## BiInO3 (Pna21)
r2SCAN meta-GGA results
isochoric heat capacity (50 K): 24.5 J/(mol K)
isochoric heat capacity (100 K): 52.5 J/(mol K)
isochoric heat capacity (200 K): 88.0 J/(mol K)
isochoric heat capacity (298 K): 104.5 J/(mol K)
isochoric heat capacity (600 K): 119.0 J/(mol K)
isochoric heat capacity (1000 K): 122.5 J/(mol K)

## La2ZnNiO6 (R-3)
r2SCAN+U results
isochoric heat capacity (50 K): 34 J/(mol K)
isochoric heat capacity (100 K): 90 J/(mol K)
isochoric heat capacity (200 K): 164 J/(mol K)
isochoric heat capacity (298 K): 200 J/(mol K)
isochoric heat capacity (600 K): 235 J/(mol K)
isochoric heat capacity (1000 K): 244 J/(mol K)

## VF2 (P42/mnm)
r2SCAN+U results
isochoric heat capacity (50 K): 9.3 J/(mol K)
isochoric heat capacity (100 K): 27.6 J/(mol K)
isochoric heat capacity (200 K): 51.9 J/(mol K)
isochoric heat capacity (298 K): 62.4 J/(mol K)
isochoric heat capacity (600 K): 71.4 J/(mol K)
isochoric heat capacity (1000 K): 73.5 J/(mol K)

## CuVO3F (P-1)
r2SCAN meta-GGA results
isochoric heat capacity (50 K): 14.4 J/(mol K)
isochoric heat capacity (100 K): 45.6 J/(mol K)
isochoric heat capacity (200 K): 90.0 J/(mol K)
isochoric heat capacity (298 K): 113.4 J/(mol K)
isochoric heat capacity (600 K): 137.4 J/(mol K)
isochoric heat capacity (1000 K): 145.2 J/(mol K)

## BaSrLaBiO6 (Pc)
r2SCAN meta-GGA results
isochoric heat capacity (50 K): 53 J/(mol K)
isochoric heat capacity (100 K): 113 J/(mol K)
isochoric heat capacity (200 K): 182 J/(mol K)
isochoric heat capacity (298 K): 212 J/(mol K)
isochoric heat capacity (600 K): 239 J/(mol K)
isochoric heat capacity (1000 K): 245 J/(mol K)

## CaTe2O5 (Pbcn)
r2SCAN meta-GGA results
isochoric heat capacity (50 K): 41.6 J/(mol K)
isochoric heat capacity (100 K): 83.2 J/(mol K)
isochoric heat capacity (200 K): 132.0 J/(mol K)
isochoric heat capacity (298 K): 157.6 J/(mol K)
isochoric heat capacity (600 K): 185.6 J/(mol K)
isochoric heat capacity (1000 K): 194.4 J/(mol K)

## BaAl4S7 (Pmn21)
r2SCAN meta-GGA results
isochoric heat capacity (50 K): 66 J/(mol K)
isochoric heat capacity (100 K): 134 J/(mol K)
isochoric heat capacity (200 K): 218 J/(mol K)
isochoric heat capacity (298 K): 254 J/(mol K)
isochoric heat capacity (600 K): 287 J/(mol K)
isochoric heat capacity (1000 K): 295 J/(mol K)

## NiCo4VS8 (R3m)
r2SCAN meta-GGA results
isochoric heat capacity (50 K): 32 J/(mol K)
isochoric heat capacity (100 K): 126 J/(mol K)
isochoric heat capacity (200 K): 251 J/(mol K)
isochoric heat capacity (298 K): 298 J/(mol K)
isochoric heat capacity (600 K): 335 J/(mol K)
isochoric heat capacity (1000 K): 344 J/(mol K)

## Ba3SeS2 (P-3m1)
r2SCAN+rVV10 results
isochoric heat capacity (50 K): 66.6 J/(mol K)
isochoric heat capacity (100 K): 115.2 J/(mol K)
isochoric heat capacity (200 K): 139.2 J/(mol K)
isochoric heat capacity (298 K): 144.6 J/(mol K)
isochoric heat capacity (600 K): 148.2 J/(mol K)
isochoric heat capacity (1000 K): 149.4 J/(mol K)

## t-aluminium fluoride (AlF3)
r2SCAN meta-GGA results
isochoric heat capacity (50 K): 8.0 J/(mol K)
isochoric heat capacity (100 K): 26.8 J/(mol K)
isochoric heat capacity (200 K): 57.2 J/(mol K)
isochoric heat capacity (298 K): 74.0 J/(mol K)
isochoric heat capacity (600 K): 91.6 J/(mol K)
isochoric heat capacity (1000 K): 96.8 J/(mol K)
measured: AlF3 (R-3c): heat capacity = 75.08 J/(mol K) (298.15 K, evaluated compilation)

## Sr2ZnSbN (P21/m)
r2SCAN+rVV10 results
isochoric heat capacity (50 K): 43.5 J/(mol K)
isochoric heat capacity (100 K): 82.0 J/(mol K)
isochoric heat capacity (200 K): 107.0 J/(mol K)
isochoric heat capacity (298 K): 115.0 J/(mol K)
isochoric heat capacity (600 K): 122.0 J/(mol K)
isochoric heat capacity (1000 K): 123.5 J/(mol K)

## rubidium diuranate (Rb2U2O7) (P21/c)
r2SCAN meta-GGA results
isochoric heat capacity (50 K): 69 J/(mol K)
isochoric heat capacity (100 K): 130 J/(mol K)
isochoric heat capacity (200 K): 197 J/(mol K)
isochoric heat capacity (298 K): 228 J/(mol K)
isochoric heat capacity (600 K): 260 J/(mol K)
isochoric heat capacity (1000 K): 268 J/(mol K)